stishovite (SiO2) (P42/mnm): theory against experiment

Highest zone-center phonon (calculated without LO-TO splitting). Calculations give 957.4 cm⁻¹ with r2SCAN, 965 cm⁻¹ with HSE06, 905.3 cm⁻¹ with PBE, 925.9 cm⁻¹ with PBEsol, 943.6 cm⁻¹ with LDA and 911.3 cm⁻¹ with PET-OMAD-S (machine-learned potential). Measurements give 966.2 cm⁻¹ (Raman) and 967 cm⁻¹ (rutile (stishovite), Raman scattering).

Lattice constant a. Calculations give 4.18 Å with HSE06, 4.163 Å with LDA, 4.234 Å with PBE, 4.183 Å with r2SCAN and 4.194 Å with PBEsol. In the lab it is 4.178 Å (stishovite, 296 K, X-ray diffraction), 4.181 Å (300 K, diffraction) and 4.18 Å (stishovite, 298 K).

Mean speed of sound. Calculations give 8.04 km/s with r2SCAN. Measurements give 7.864 km/s (measured elastic constants).

Entropy at 300 K. Calculations give 23.8 J/(K mol SiO2) with r2SCAN, 25.3 J/(K mol SiO2) with PET-OMAD-S (machine-learned potential), 24.77 J/(K mol SiO2) with PBEsol and 24.39 J/(K mol SiO2) with LDA. Experiment gives 6.13 cal/(mol K) (standard entropy, stishovite, 298 K) and 24 J/(mol K) (standard entropy, polycrystal, 298.15 K, thermal relaxation calorimetry).

Grüneisen parameter at 300 K. Calculations give 1.218 with PBEsol, 1.147 with LDA, 1.256 with PET-OMAD-S (machine-learned potential) and 1.225 with r2SCAN. Experiment gives 1.35 (stishovite, 298 K), 1.68 (polycrystal, 298 K, thermal Gruneisen parameter from measured heat capacity), 1.2 (stishovite) and 1.57 (stishovite, polycrystal, 298 K, ultrasonic pulse).